Compound & Symmetry & Case & Functional & Remark & Result & measured \\
\hline
tetragonal silver manganese tin sulfide (Ag2MnSnS4) & I-4 & - & HSE06 & - & computed maximum gap around the Fermi energy 1.800 eV; computed ε(lowest unoccupied) − ε(highest occupied) 1.800 eV; maximum local spin moment 4.421 μ_B & Ag2MnSnS4 (monoclinic): band gap = 2.0 eV \\
Ti3Nb2Fe4CuAs5 & I-4m2 & - & r2SCAN & - & volume per atom 15 Å³/atom & - \\
low quartz (SiO2) & - & Al substituting for Si next to N substituting for O (Al_Si–N_O) & HSE06 & the host may rearrange around Al_Si–N_O(+2) & E(2+/+) - E_VBM 0.65 eV; E_CBM - E(2+/+) 7.14 eV & - \\
cubic BAs & F-43m & -2% strain applied along the [001] axis & GFN1-xTB (tight binding) & - & volume per atom 13 Å³/atom & unstrained BAs (F-43m): volume = 13.63 Å³/atom (diffraction) \\
orthorhombic calcium aluminum hafnium oxide (Ca2Al2Hf2O9) & Pbcn & - & r2SCAN & - & electron effective mass m_e* along the b direction 1.5 m0; electron effective mass along the c axis 4.0 m0; effective mass of electrons along the crystallographic a axis 5.9 m0 & - \\
Bi2NiO6 & Pnnm & - & r2SCAN+U & - & net spin moment 0.0 μB per atom & - \\
ZnGaAlO4 & Imma & - & r2SCAN & - & root-mean-square displacement of Zn along one axis at 0 K 0.039 Å; root-mean-square displacement of Ga along one axis at 0 K 0.035 Å; root-mean-square displacement of Al along one axis at 0 K 0.042 Å; root-mean-square displacement of O along one axis at 0 K 0.049 Å & - \\
SnO2(110) on a Sn2S3(001) substrate & - & - & r2SCAN+rVV10 with HSE06 band edges & - & valence band lineup (SnO2 measured from Sn2S3) -2.53 eV; conduction band lineup (SnO2 measured from Sn2S3) -0.90 eV & - \\